Measurements on HgCl (I4/mmm) find a volume of 27.35 Å³/atom (diffraction). We ran r2SCAN on calomel (mercury monochloride) and found that its volume is 28.2 Å³ per atom.
We ran r2SCAN on Ca2Mg3Ir2Ga (Cm) and found that its volume is 21.3 Å³ per atom.
When Al8CoPtNi2 (C2/m) is calculated with r2SCAN, the volume is 13.6 Å³ per atom.
When Ba3Ge4Si2 (C2/m) is calculated with r2SCAN, the volume is 28.1 Å³ per atom.
We ran r2SCAN on SrIr4Ge6 (I-42m) and found that its volume is 18.1 Å³ per atom.
When Na3LiSn2O6 (P1) is calculated with PBEsol, the volume is 14.1 Å³ per atom.
We ran HSE06 on luzonite Ga3AlAs4 (P-43m) and found that its volume is 22.9 Å³ per atom.
When antiperovskite La3AlC is calculated with r2SCAN+rVV10, the volume is 28.1 Å³ per atom.
When Ba3MoO6 (C2/m) is calculated with SevenNet-l3i5 (machine-learned potential), the volume is 17.7 Å³ per atom.
When CaYbCu2Sb2 (P-3m1) is calculated with r2SCAN, the volume is 22.9 Å³ per atom.
When TiIrCoGe (I-4m2) (+2% strain applied along the [001] axis) is calculated with r2SCAN, the volume is 13.4 Å³ per atom.
We ran LDA on RhCoAl2 (Fm-3m) and found that its volume is 12.0 Å³ per atom.
We ran r2SCAN+rVV10 on Ge2H6Zn (P21/c) and found that its volume is 13.2 Å³ per atom.
As measured, GaP (F-43m) has a volume of 20.24 Å³/atom (diffraction). We ran GFN1-xTB (tight binding) on GaP (P42/mnm) and found that its volume is 23.7 Å³ per atom.
When LaY4S5 (Immm) is calculated with r2SCAN, the volume is 22.0 Å³ per atom.
Experiment gives Fe3Pt (Pm-3m) a volume of 14.49 Å³/atom (diffraction). We ran r2SCAN on Fe3Pt (Pmmm) and found that its volume is 13.0 Å³ per atom.
When PbIn2NpCl8 (P2/m) is calculated with r2SCAN+U, the volume is 34.4 Å³ per atom.
When Cd2Sn2BiAs3 (C2) is calculated with PET-OMat-S+D3(BJ) (machine-learned potential), the volume is 30.5 Å³ per atom.
Experiment gives ZnRh2O4 (Fd-3m) a volume of 11.12 Å³/atom (diffraction). We ran r2SCAN on zinc rhodate (Fd-3m) and found that its volume is 11.1 Å³ per atom.
When CH2ClF (P21) at ambient pressure is measured, the volume is 13.39 Å³/atom (30 K, diffraction). When Freon 31 (P21) (1 GPa) is calculated with r2SCAN+D3(BJ), the volume is 11.8 Å³ per atom.
When Li2ZrI6 (R-3) is calculated with HSE06+D3, the volume is 31.5 Å³ per atom.
As measured, RuSb2 (Pnnm) has a volume of 21.05 Å³/atom (diffraction). When ruthenium diantimonide (Pa-3) is calculated with r2SCAN+rVV10, the volume is 22.1 Å³ per atom.
When VCu3P2 (R-3m) is calculated with r2SCAN+rVV10, the volume is 14.4 Å³ per atom.
When KV2O5 (P4/n) is calculated with r2SCAN+U, the volume is 16.8 Å³ per atom.
When Ag3NbS2TeSe (Cm) (under biaxial strain of -2% in the (001) plane) is calculated with vdW-DF3-opt1, the volume is 26.8 Å³ per atom.
We ran r2SCAN+rVV10 on VS3 (P21/m) and found that its volume is 17.8 Å³ per atom.
We ran r2SCAN on Pd4ZnIn3 (P4/mmm) and found that its volume is 16.6 Å³ per atom.
We ran r2SCAN on LiLu2BiO6 (P21/c) and found that its volume is 12.5 Å³ per atom.
As measured, BiSbO4 (C2/c) has a volume of 12.86 Å³/atom (293 K, diffraction). We ran r2SCAN+rVV10 on kyawthuite (bismuth antimonate) and found that its volume is 12.9 Å³ per atom.
When RbNa2Sc3Se6 (Cm) is calculated with PBEsol, the volume is 24.4 Å³ per atom.
We ran r2SCAN on Pd6In2Sb (P-62m) and found that its volume is 17.1 Å³ per atom.
We ran EAM (force field) on Fe3Co4Ni5 (Pmm2) (+1% biaxial strain in the (001) plane) and found that its volume is 11.2 Å³ per atom.